crystal  space group  case  experiment  theory  remark  electronic heat capacity coefficient γ [mJ/(mol K²)]
Ni₅Al₂In  Cmmm, No. 65  -  -  PBEsol+DMFT  -  13.640
CoPd₂Zn  P4mm, No. 99  -  -  PBEsol+DMFT  -  77.04
Co₂Fe  I4/mcm, No. 140  -  -  PBEsol+DMFT  -  72.51
RhNi3Pd2  P4/mmm  -  -  PBEsol+DMFT  -  35.988
NiTe₂ (nickel ditelluride)  R3̄m, No. 166  -  NiTe2 (P-3m1): Sommerfeld coefficient = 5.7 mJ/(mol K²) (at low temperatures, from the heat capacity, on a single crystal)  PBEsol+DMFT  -  5.874
NiPt  P2/m, No. 10  -  Pt0.5Ni0.5 (alloy, disordered fcc, Fm-3m): Sommerfeld coefficient = 12.81 mJ/(mol K²) (polycrystal, disordered, low-temperature specific heat)  PBEsol+DMFT  -  17.046
Ru₂PtCuAl₂ (010) surface  Cmmm, No. 65  12.6 Å thick film  -  PBEsol+DMFT  -  14.832
CoRhPtNi  Pmmm, No. 47  -  -  PBEsol+DMFT  -  53.72
RhNiP  P4/nmm  -  -  PBEsol+DMFT  -  0.993
CoInAl₄  Pm, No. 6  -  -  PBEsol+DMFT  -  6.690
HfNb₂N  P4/nmm, No. 129  -  -  PBEsol+DMFT  -  6.992
ordered Ta₀.₅Nb₀.₅W₃  P4/mmm, No. 123  biaxially strained by +3% in the (001) plane  -  PBEsol+DMFT  doubtful: the k-mesh, or the interpolation on it, may be too coarse  3.312
La₃RhAl₃Sn₂  P6̄2m, No. 189  -  -  PBEsol+DMFT  -  5.967
ordered Ba₀.₅Sr₀.₅FeRhP₂  C222, No. 21  -  -  PBEsol+DMFT  -  6.055
CoReS₄  Cmmm, No. 65  -  -  PBEsol+DMFT  -  15.240
HfRuIn₅  P4/mmm, No. 123  -  -  PBEsol+DMFT  -  7.658
Ti₅C₄O (001) surface  Immm, No. 71  15.2 Å thick film  -  PBEsol+DMFT  -  7.89
ZrMoZn4  F-43m  -0.5% biaxial strain in the (111) plane  -  PBEsol+DMFT  -  5.922
Ti2WGe2  P4/mbm  -  -  PBEsol+DMFT  -  4.350
CuAl2-type iron digermanide (FeGe2)  -  biaxially strained by +1.6% in the (110) plane  -  PBEsol+DMFT  -  34.02
Ti2CoCu  P4/mmm  -  -  PBEsol+DMFT  -  18.456
TiNiPb  Cmcm, No. 63  -  -  PBEsol+DMFT  -  10.716
TiNb  Pm-3m  -  Ti0.5Nb0.5 (alloy, Im-3m): Sommerfeld coefficient = 10.66 mJ/(mol K²) (low-temperature specific heat)  PBEsol+DMFT  -  12.232
Pd3Cd  Pm-3m  -  -  PBEsol+DMFT  -  6.552
FeB (iron monoboride)  P6̄m2, No. 187  -  FeB (Pnma): Sommerfeld coefficient = 10.33 mJ/(mol K²)  PBEsol+DMFT  -  2.674
BaFe₂Se₄  I4/m, No. 87  -  -  PBEsol+DMFT  not the ground state  25.060
TiCo  Pm-3m  -2.4% uniaxial strain along [111]  -  PBEsol+DMFT  -  9.370
NbAl6  C2/m  +0.8% uniaxial strain along [001]  -  PBEsol+DMFT  -  8.239
ScZrRhCu  F-43m  at 12 GPa  -  PBEsol+DMFT  -  6.308
ScTiZn  P4/nmm, No. 129  -  -  PBEsol+DMFT  -  6.963
Zr3Ni  Pm-3n  -  -  PBEsol+DMFT  -  14.836
Ni₆Ge₂Si  P6̄2m, No. 189  -  -  PBEsol+DMFT  -  7.938